compound	space group	case	functional	calculated E_gap [eV]	measured
SnAu2SrS4	I222	-	HSE06	2.12	-
Al4AsS3	I4/mmm	-	HSEsol	0.00	-
WTiMo2O8	Cm	-	r²SCAN	0.00	-
C6H21BN3P	Cc	-	HISS	6.83	-
ordered K0.2Na0.8Cl	R-3m	-	AM05	5.00	-
MnTiSb2	P-3m1	spins parallel	HSE06	0.00	-
VScMgS4	Imma	-	HSE06	1.93	-
ordered Sn0.5Ge0.5Se0.5Te0.5	Pmmm	under 1 GPa	r2SCAN-L	0.00	-
Ni5Zn2As	I4/mmm	(100) surface, 7.2 Å film	r²SCAN	0.00	-
ScKSiS4	P21	-	HSE06	3.38	-
Mn3Li2O7	P-1	-	HSE06	3.56	-
Cu3SbSe4	I-42m	-	MS2	0.00	band gap = 0.31 eV
In4PtIrSr2	Amm2	-	HSEsol	0.00	-
PdSrSb (11-20)	P-6m2	slab thickness = 9.1 Å	PBEsol+DMFT	0.00	-
Zn6Ir	Fm-3m	-	TM	0.00	-
BaGeRuO6	P312	-	r²SCAN	0.48	-